According to r2SCAN, harmonic, at constant volume, V2AlC MAX phase [P63/mmc] has a lattice specific heat at 298 K in the harmonic approximation (r2SCAN) of 75.2 J/(mol K).

According to r2SCAN, monoclinic yttrium iridium germanide Y3Ir2Ge4 [C2/m, #12] has an E_hull of 45 meV per atom, a cohesion energy of 5.59 eV per atom, a DOS(EF) of 0.43 per eV per atom, a γ_bare of 9.18 mJ/(mol K²), a volumetric mass density of 8.78 g/cm^3 and a formation energy with SOC of -0.904 eV per atom.

According to r2SCAN, Ta3Nb3Pt2 [R32] has an E_hull of 0.0 meV per atom, a cohesion energy of 7.28 eV per atom, a DOS(EF) of 1.06 per eV per atom, a γ_bare of 20.08 mJ/(mol K²), a volumetric mass density of 14.58 g/cm^3 and a formation energy with SOC of -0.476 eV per atom.

At the PBEsol+DMFT level, Ti2CoNiSi2 [R3m] (+1% biaxial strain in the (0001) plane) shows a Sommerfeld constant of 12.732 mJ/(mol K²).

At the r2SCAN level, orthorhombic YPTe [Pnma, #62] shows an E_hull of 65 meV per atom, a cohesion energy of 4.56 eV per atom, a DOS(EF) of 0.03 per eV per atom, a γ_bare of 0.18 mJ/(mol K²), a volumetric mass density of 5.65 g/cm^3 and a formation energy with SOC of -1.300 eV per atom.

At the r2SCAN level, tetragonal scandium palladium antimonide Sc2Pd9Sb [P4/mmm, #123] shows an E_hull of 3 meV per atom, a cohesion energy of 4.68 eV per atom, a DOS(EF) of 0.19 per eV per atom, a γ_bare of 5.4 mJ/(mol K²), a volumetric mass density of 10.21 g/cm^3 and a formation energy with SOC of -0.712 eV per atom.

According to r2SCAN+rVV10, potassium chloride (KCl) has a constant-volume heat capacity (Cv, 50 K) of 20.6 J/(mol K), a constant-volume heat capacity (Cv, 100 K) of 38.2 J/(mol K), a constant-volume heat capacity (Cv, 200 K) of 46.4 J/(mol K), a constant-volume heat capacity (Cv, 298 K) of 48.4 J/(mol K), a constant-volume heat capacity (Cv, 600 K) of 49.4 J/(mol K) and a constant-volume heat capacity (Cv, 1000 K) of 49.8 J/(mol K). Experiment gives it a heat capacity of 51.7 J/(mol K) (300 K).

At the r2SCAN, quasi-harmonic to first order, at constant pressure, with the electrons' part, if any level, monoclinic BeB2O4 [Cc, #9] shows a r2SCAN-calculated heat capacity Cp at 300 K of 80.5 J/(mol K).

At the r2SCAN level, the Pd13Ga5 intermetallic shows an excess volume relative to the pure elements of -9.01 %, a formation enthalpy of -985.0 kJ/mol, an energy relative to competing phases of -7.6 kJ/mol, an elastic modulus (E) of 143.800 GPa, a bulk modulus of 168.5 GPa and a shear modulus (μ) of 52.9 GPa.

According to r2SCAN, CrPd6Au [P4/mmm] has an E_hull of 0.0 meV per atom, a cohesion energy of 4.05 eV per atom, a DOS(EF) of 1.24 per eV per atom, a γ_bare of 23.36 mJ/(mol K²), a volumetric mass density of 12.19 g/cm^3 and a formation energy with SOC of -0.117 eV per atom.

At the r2SCAN level, tetragonal Mg4PtAu3 intermetallic [P4/mmm, #123] shows an E_hull of 7 meV per atom, a cohesion energy of 3.53 eV per atom, a DOS(EF) of 0.27 per eV per atom, a γ_bare of 5.12 mJ/(mol K²), a volumetric mass density of 10.8 g/cm^3 and a formation energy with SOC of -0.673 eV per atom.

At the r2SCAN level, hexagonal yttrium titanium rhodium silicide Y3Ti3Rh9Si2 [P-62m, #189] shows an E_hull of 11 meV per atom, a cohesion energy of 5.94 eV per atom, a DOS(EF) of 0.31 per eV per atom, a γ_bare of 12.6 mJ/(mol K²) and a volumetric mass density of 8.41 g/cm^3.

At the r2SCAN+U level, triclinic calcium cobalt rhodium oxide Ca3CoRhO6 [P-1, #2] shows a constant-volume heat capacity (Cv, 50 K) of 30 J/(mol K), a constant-volume heat capacity (Cv, 100 K) of 98 J/(mol K), a constant-volume heat capacity (Cv, 200 K) of 184 J/(mol K), a constant-volume heat capacity (Cv, 298 K) of 223 J/(mol K), a constant-volume heat capacity (Cv, 600 K) of 260 J/(mol K) and a constant-volume heat capacity (Cv, 1000 K) of 268 J/(mol K).

At the PET-MAD, harmonic, at constant volume, on a structure that the potential relaxed and DFT didn't level, ScSnSbS5 [P21/m] shows a constant-volume heat capacity CV at 298 K (MLIP, harmonic approximation) of 182.4 J/(mol K).

At the PBEsol+DMFT level, MoIr2Al [P4/mmm] shows a Sommerfeld constant of 2.776 mJ/(mol K²).

At the r2SCAN+rVV10 level, a-Ga27Ge5Se68 (remark: a learned potential made the glass) shows a vibrational contribution to the entropy at 300 K of 4.71 k_B per atom and a zero-point energy (ZPE) of 27.9 meV per atom.

According to r2SCAN, Ni4GeSi3 [Pm] has an E_hull of 23 meV per atom, a cohesion energy of 4.97 eV per atom, a DOS(EF) of 0.26 per eV per atom, a γ_bare of 4.96 mJ/(mol K²) and a volumetric mass density of 6.64 g/cm^3.

At the r2SCAN level, orthorhombic La3Au4In4 intermetallic [Immm, #71] shows an E_hull of 32 meV per atom, a cohesion energy of 3.95 eV per atom, a DOS(EF) of 0.66 per eV per atom, a γ_bare of 17.2 mJ/(mol K²), a volumetric mass density of 10.17 g/cm^3 and a formation energy with SOC of -0.787 eV per atom.

At the r2SCAN, harmonic level, orthorhombic Tb2Co2GeC [Immm, #71] shows a r²SCAN-calculated S_vib at 298 K of 195.6 J/(mol K), a highest q = 0 phonon frequency from the analytic part of the r2SCAN dynamical matrix of 942 1/cm, a softest unstable phonon frequency calculated with the r2SCAN functional (negative, or 0 if there is none) of 0 1/cm, a min. optical phonon freq. at Γ (DFT-r2SCAN, neg. if imag.) of 74 1/cm, a mean vibrational frequency from the r²SCAN functional of 226 1/cm and a r2SCAN zero-point vibrational energy of 42.0 meV per atom.

At the PET-MAD, harmonic, on a structure that the potential relaxed and DFT didn't level, monoclinic indium tantalum nitride InTa3N6 [C2/m, #12] shows an upper edge divided by lower edge of the lowest-frequency gap in the phonon spectrum computed with a machine-learning force field (1 without a gap) of 1.02, a ZPE (MLIP) of 70.7 meV per atom and a MLIP vibrational entropy S_vib at 298 K of 200 J/(mol K).

At the r2SCAN level, tetragonal Ta5VMn4 intermetallic [P4/mmm, #123] shows an E_hull of 32 meV per atom, a cohesion energy of 5.84 eV per atom, a DOS(EF) of 0.41 per eV per atom, a γ_bare of 9.7 mJ/(mol K²), a volumetric mass density of 13.51 g/cm^3 and a formation energy with SOC of -0.117 eV per atom.

At the r2SCAN level, cristobalite-type germania (GeO2) [P4_12_12, #92] shows a S_vib(50 K) of 5.7 J/(mol K), a S_vib(100 K) of 16.8 J/(mol K), a S_vib(200 K) of 39.0 J/(mol K), a S_vib(298 K) of 57.6 J/(mol K), a S_vib(600 K) of 99.9 J/(mol K) and a S_vib(1000 K) of 135.3 J/(mol K). Experimentally, GeO2 (crII, P42/mnm) has a standard entropy of 39.71 J/(mol K) (298.15 K).

At the r2SCAN level, Sr2Cu4InSn3 [P-4m2] shows an E_hull of 28 meV per atom, a cohesion energy of 3.48 eV per atom, a DOS(EF) of 0.40 per eV per atom, a γ_bare of 9.5 mJ/(mol K²), a volumetric mass density of 6.79 g/cm^3 and a formation energy with SOC of -0.350 eV per atom.

At the PBEsol+DMFT level, orthorhombic RhCoCuAl3 intermetallic [Amm2, #38] shows a Sommerfeld constant of 9.528 mJ/(mol K²).